First-principles data

According to r²SCAN, matlockite-type SrBrF (space group P4/nmm) has a C_v(50 K) of 25.8 J/(mol K), a C_v(100 K) of 49.8 J/(mol K), a C_v(200 K) of 66.3 J/(mol K), a C_v(298 K) of 70.5 J/(mol K), a C_v(600 K) of 73.8 J/(mol K) and a C_v(1000 K) of 74.4 J/(mol K).

According to r²SCAN, harmonic, at constant volume, monoclinic CaSrN₂ (space group C2/m) has a molar heat capacity at constant volume at 298 K (harmonic, r²SCAN) of 84.8 J/(mol K).

As measured, Ta2N (hexagonal) has a standard entropy of 74.5 J/(mol K) (298 K). At the r²SCAN, harmonic level, beta-ditantalum nitride (Ta2N) shows a ratio of the upper to the lower edge of the first phononic band gap (r2SCAN, 1 if gapless) of 2.17, a r2SCAN zero-point vibrational energy of 55.0 meV per atom and a r2SCAN phonon entropy S_ph(298 K) of 75.0 J/(mol K).

According to PBEsol+DMFT, γ-titanium aluminide (TiAl) has an electronic heat capacity coefficient of 5.786 mJ/(mol K²).

At the r²SCAN, harmonic, at constant volume level, Sr2CaPtSbTe2 (space group P63/mmc) shows a molar heat capacity at constant volume at 298 K (harmonic, r²SCAN) of 170.1 J/(mol K).

As measured, AlSb (F-43m) has a linear thermal expansion coefficient of 3.7 10⁻⁶/K (zincblende, 300 K), a Grüneisen parameter of 0.6 (high-temperature value, thermal expansion), a bulk modulus of 58.2 GPa and a heat capacity of 46.4 J/(mol K) (zincblende, 298.15 K). At the first-order quasi-harmonic phonons in HSE06 (with r²SCAN's k-mesh correction) level, cubic aluminum antimonide (AlSb) shows a HSE06 direction-averaged linear CTE at 300 K of 4.2 ppm/°C, a HSE06 mean CLTE, 300 K to 1000 K of 4.9 ppm/°C, a HSE06-calculated mean Grüneisen constant at 300 K of 0.55, an isochoric temperature derivative of pressure at 300 K from the HSE06 hybrid functional of 0.71 MPa/K, a Reuss bound on the bulk modulus at 300 K calculated with the HSE06 hybrid functional of 55.2 GPa and a constant-pressure heat capacity C_p at 300 K (HSE06) of 45.4 J/(mol K).

According to r²SCAN+rVV10, C6H4CuN6O2 (space group P21/m) has a vibrational contribution to the entropy at 50 K of 28 J/(mol K), a vibrational contribution to the entropy at 100 K of 76 J/(mol K), a vibrational contribution to the entropy at 200 K of 162 J/(mol K), a vibrational contribution to the entropy at 298 K of 234 J/(mol K), a vibrational contribution to the entropy at 600 K of 418 J/(mol K) and a vibrational contribution to the entropy at 1000 K of 604 J/(mol K).

According to r²SCAN, tetragonal NiTiZr₂ (space group P4/mmm) has a lowest optical phonon frequency at Γ (imaginary shown as negative) of 111.7 cm⁻¹, an average linear thermal expansion coefficient at 300 K of 11.91 ppm/°C, a Grüneisen parameter at 300 K of 1.885, a C_p(300 K) of 100.68 J/(mol K) and an absolute entropy at 298.15 K of 153.96 J/(mol K).

At the r²SCAN level, monoclinic CuPd₈Fe₂ (space group C2/m) shows a distance to the convex hull of 27 meV per atom, a cohesive energy of 4.31 eV/atom, a density of states at the Fermi energy of 0.61 per eV per atom, a bare Sommerfeld coefficient of 15.8 mJ/(mol K²) and a calculated density of 10.83 g/cm3.

At the r²SCAN level, amorphous FeCoB (atomic ratio Fe:Co:B = 50:36:14) (remark: a learned potential made the glass) shows a S_vib at T = 300 K of 3.18 k_B per atom and a zero-point vibrational energy of 45.0 meV per atom.

According to r²SCAN, trigonal Zn₂MgN₂ (space group P3̄m1) has a vibrational contribution to the entropy at 50 K of 9.0 J/(mol K), a vibrational contribution to the entropy at 100 K of 31.5 J/(mol K), a vibrational contribution to the entropy at 200 K of 77.5 J/(mol K), a vibrational contribution to the entropy at 298 K of 115.0 J/(mol K), a vibrational contribution to the entropy at 600 K of 193.0 J/(mol K) and a vibrational contribution to the entropy at 1000 K of 254.5 J/(mol K).

At the PET-OMAD-S (machine-learned potential) level, hexagonal Al₅Mo (space group P6₃22) shows an absolute entropy at 298.15 K of 138.00 J/(mol K).

According to PET-MAD, harmonic, on a structure that the potential relaxed and DFT didn't, triclinic AlWNi₂ (space group P1̄) has an edge ratio ν_high/ν_low of the lowest-lying vibrational band gap predicted by an ML potential (1 for a gapless spectrum) of 1, a ZPE (MLIP) of 38.3 meV per atom and a vibrational entropy at 298 K from a machine-learning potential of 113.2 J/(mol K).

At the r²SCAN level, InCrSe2 (space group R3m) shows a distance to the convex hull of 65 meV per atom, a cohesive energy of 3.38 eV/atom, a density of states at the Fermi energy of 0.15 per eV per atom, a bare Sommerfeld coefficient of 1.36 mJ/(mol K²) and a calculated density of 5.90 g/cm3.

At the GGA-PBEsol level, orthorhombic SrCaMgAsBi (space group Cmc2₁) shows a lowest optical phonon frequency at Γ (imaginary shown as negative) of 42.08 cm⁻¹, an average linear thermal expansion coefficient at 300 K of 13.61 ppm/°C, a Grüneisen parameter at 300 K of 1.100, a C_p(300 K) of 121.00 J/(mol K) and an absolute entropy at 298.15 K of 196.45 J/(mol K).

At the r²SCAN level, PtAg3 (space group P4/mmm) shows a lowest optical phonon frequency at Γ (imaginary shown as negative) of 71.17 cm⁻¹, an average linear thermal expansion coefficient at 300 K of 15.70 ppm/°C, a Grüneisen parameter at 300 K of 2.580, a C_p(300 K) of 101.64 J/(mol K) and an absolute entropy at 298.15 K of 168.16 J/(mol K).

At the r²SCAN level, MgCuZn3 (space group Cmcm) shows a distance to the convex hull of 86 meV per atom, a cohesive energy of 2.08 eV/atom, a density of states at the Fermi energy of 0.30 per eV per atom, a bare Sommerfeld coefficient of 3.50 mJ/(mol K²) and a calculated density of 6.14 g/cm3.

According to PBEsol+DMFT, tetragonal MnTa₂ (space group I4/mmm) has an electronic heat capacity coefficient of 3.219 mJ/(mol K²).

According to r²SCAN, hexagonal AlMn₆P₄ (space group P6̄m2) has a distance to the convex hull of 106 meV per atom, a cohesive energy of 3.80 eV/atom, a density of states at the Fermi energy of 0.45 per eV per atom, a bare Sommerfeld coefficient of 11.7 mJ/(mol K²) and a calculated density of 5.75 g/cm3.

According to PBEsol+DMFT, tetragonal Ti₂CuSb₃ (space group P4̄m2) (+5.4% shear, axes [100] and [001]) has an electronic heat capacity coefficient of 14.982 mJ/(mol K²).

At the r²SCAN level, monoclinic Ga₂Ag₃Ca₂ (space group C2/m) shows a distance to the convex hull of 66 meV per atom, a cohesive energy of 2.97 eV/atom, a density of states at the Fermi energy of 0.41 per eV per atom, a bare Sommerfeld coefficient of 6.79 mJ/(mol K²) and a calculated density of 6.03 g/cm3.

According to r²SCAN+U, tetragonal V₄SrFr₂O₁₂ (space group P4/mmm) has a vibrational contribution to the entropy at 50 K of 72 J/(mol K), a vibrational contribution to the entropy at 100 K of 180 J/(mol K), a vibrational contribution to the entropy at 200 K of 359 J/(mol K), a vibrational contribution to the entropy at 298 K of 492 J/(mol K), a vibrational contribution to the entropy at 600 K of 771 J/(mol K) and a vibrational contribution to the entropy at 1000 K of 999 J/(mol K).

According to r²SCAN, Mo5SiP2 (space group Immm) has a distance to the convex hull of 117 meV per atom, a cohesive energy of 5.35 eV/atom, a density of states at the Fermi energy of 0.59 per eV per atom, a bare Sommerfeld coefficient of 11.12 mJ/(mol K²) and a calculated density of 8.06 g/cm3.

According to r²SCAN, tetragonal Zn₃MgSc₄ (space group P4/mmm) has a distance to the convex hull of 4 meV per atom, a cohesive energy of 3.09 eV/atom, a density of states at the Fermi energy of 0.80 per eV per atom, a bare Sommerfeld coefficient of 15.12 mJ/(mol K²) and a calculated density of 4.21 g/cm3.